{"formula": "TaMo2", "sg": "I4/mmm", "xc": "PET-OMAD-S (machine-learned potential)", "remark": "without LO-TO splitting", "ω_max(Γ) [cm⁻¹]": 266}
{"formula": "orthorhombic Al₄BiSe₅", "sg": "Pmm2", "case": "gap: HSE06, wavelength: 589, thickness: 500", "xc": "r²SCAN+rVV10 with independent particles and HSE06's gap, at 589 nm", "index of refraction at λ = 589 nm (if hν is below the direct bandgap)": 2.91, "double refraction at 589 nm (if that is longer than the direct-gap wavelength)": 0.344}
{"formula": "2H-MoSe₂", "xc": "r²SCAN, of the electrons alone, at long wavelengths", "birefringence": 1.456, "refraction index": 3.576, "expt.": "size of the birefringence 1.44 (layered, uniaxial, at 1550 nm, optically negative, spectroscopic ellipsometry), refractive index 4.22"}
{"formula": "wurtzite CSi", "xc": "HSE06", "theoretical direct band gap [eV]": 5.083, "expt.": "CSi (cubic, F-43m): smallest direct gap 6.0 eV (300 K)"}